Computed values

Q: What does PBEsol+DMFT give for tetragonal AlPt2Ti in P4/mmm, no. 123 (-3% biaxial strain in the (001) plane)?
A: The electronic heat capacity coefficient γ is 5.740 mJ/(mol K²).

Q: What does r2SCAN meta-GGA give for Sr3Pd2Ga4 in C2/m?
A: The energy above hull is 46 meV/atom, the cohesive energy is 3.41 eV/atom, the states at Fermi level is 0.56 per eV per atom, the unenhanced Sommerfeld coefficient is 11.79 mJ/(mol K²) and the density is 5.61 g/cm³.

Task: estimate the r2SCAN meta-GGA result for orthorhombic Ga3PdCa2 in Fmmm, no. 69.
Answer: energy above hull 56 meV/atom, cohesive energy 3.44 eV/atom, states at Fermi level 0.45 per eV per atom, unenhanced Sommerfeld coefficient 6.36 mJ/(mol K²) and density 5.19 g/cm³

Q: What does r2SCAN+U give for Ca2Mn3O8 in C2/m?
A: The volume at 300 K is 11.66 Å³/atom, the density at 300 K is 4.08 g/cm³, the static bulk modulus is 143 GPa, the bulk modulus at 0 K is 138 GPa, the bulk modulus at 300 K is 137 GPa and the heat capacity at constant pressure at 300 K is 239 J/(mol K).
In experiments on it, the volume is 11.53 Å³/atom (diffraction) and the bulk modulus is 136.8 GPa (monoclinic layered, 290 K, high-pressure neutron powder diffraction).

Task: estimate the r2SCAN meta-GGA result for orthorhombic ScGe2 in Cmcm, no. 63.
Answer: heat capacity at constant pressure at 300 K 72.9 J/(mol K), specific heat at 300 K 0.384 J/(g K) and electrons part of heat capacity 0.9 J/(mol K)

Task: estimate the r2SCAN meta-GGA result for monoclinic WYB3 in P21/m, no. 11.
Answer: energy above hull 0.0 meV/atom, cohesive energy 6.74 eV/atom, states at Fermi level 0.22 per eV per atom, unenhanced Sommerfeld coefficient 2.55 mJ/(mol K²), density 8.85 g/cm³ and formation energy with spin-orbit coupling -0.600 eV/atom

Q: What does PBEsol+DMFT give for W2V2CN3 in Cmmm?
A: The electronic heat capacity coefficient γ is 20.520 mJ/(mol K²).

Task: estimate the r2SCAN meta-GGA result for monoclinic Sc8C3As2 in C2/m, no. 12.
Answer: energy above hull 109 meV/atom, cohesive energy 5.49 eV/atom, states at Fermi level 0.59 per eV per atom, unenhanced Sommerfeld coefficient 18.2 mJ/(mol K²) and density 3.61 g/cm³

Q: What does r2SCAN+rVV10 give for rhombohedral Ge4TeSe3 in R3m, no. 160?
A: The volume at 300 K is 24.70 Å³/atom, the density at 300 K is 5.51 g/cm³, the static bulk modulus is 31 GPa, the bulk modulus at 0 K is 31 GPa, the bulk modulus at 300 K is 30 GPa and the heat capacity at constant pressure at 300 K is 195.2 J/(mol K).
When Ge4TeSe3 (alloy, P63mc) is measured, the bulk modulus is 20 GPa (synchrotron powder XRD in a diamond anvil cell).

Task: estimate the r2SCAN meta-GGA result for orthorhombic Au2Pd3Ti in Cmmm, no. 65.
Answer: energy above hull 0.0 meV/atom, cohesive energy 4.43 eV/atom, states at Fermi level 0.46 per eV per atom, unenhanced Sommerfeld coefficient 6.54 mJ/(mol K²), density 13.42 g/cm³ and formation energy with spin-orbit coupling -0.467 eV/atom

Q: What does r2SCAN meta-GGA give for tetragonal Rh5Mg2SiP2 in P4/mbm, no. 127?
A: The energy above hull is 94 meV/atom, the cohesive energy is 4.94 eV/atom, the states at Fermi level is 0.30 per eV per atom, the unenhanced Sommerfeld coefficient is 7.2 mJ/(mol K²) and the density is 7.68 g/cm³.

Task: estimate the PBEsol+DMFT result for the orthorhombic Ni2Co (001) surface in Immm, no. 71 (7.3 Å film).
Answer: electronic heat capacity coefficient γ 77.97 mJ/(mol K²)

Task: estimate the r2SCAN meta-GGA result for orthorhombic In8Ag3Y3 in Immm, no. 71.
Answer: energy above hull 52 meV/atom, cohesive energy 3.25 eV/atom, states at Fermi level 0.35 per eV per atom, unenhanced Sommerfeld coefficient 11.6 mJ/(mol K²) and density 7.63 g/cm³

Task: estimate the r2SCAN meta-GGA result for Ba2SrMg2 in Cmmm.
Answer: energy above hull 59 meV/atom, cohesive energy 1.87 eV/atom, states at Fermi level 0.90 per eV per atom, unenhanced Sommerfeld coefficient 10.65 mJ/(mol K²) and density 3.03 g/cm³

Task: estimate the PBEsol+DMFT result for BaYPdNiO5 in P4mm (at 5 GPa).
Answer: electronic heat capacity coefficient γ 15.066 mJ/(mol K²)

Q: What does r2SCAN meta-GGA give for Cr2Pt9Au in P4/mmm?
A: The energy above hull is 20 meV/atom, the cohesive energy is 5.34 eV/atom, the states at Fermi level is 1.20 per eV per atom, the unenhanced Sommerfeld coefficient is 34.0 mJ/(mol K²), the density is 18.76 g/cm³ and the formation energy with spin-orbit coupling is -0.205 eV/atom.